{"compound": "PbFe₂Ca₃O₉", "space_group": "P3̄m1", "method": "GGA-PBEsol", "atomic volume [Å³ per atom]": 12}
{"compound": "HgZn2SeTe2", "space_group": "C222", "method": "PET-OMat-S (machine-learned potential)", "atomic volume [Å³ per atom]": 27}
{"compound": "Ti₂Ge₃", "space_group": "Pmmn", "system": "without spin polarization", "method": "r²SCAN", "atomic volume [Å³ per atom]": 16}
{"compound": "tin monosulfide", "space_group": "P2₁/m", "method": "GGA-PBEsol", "atomic volume [Å³ per atom]": 23, "measured": "SnS (Pnma): volume = 24.19 Å³/atom (diffraction)"}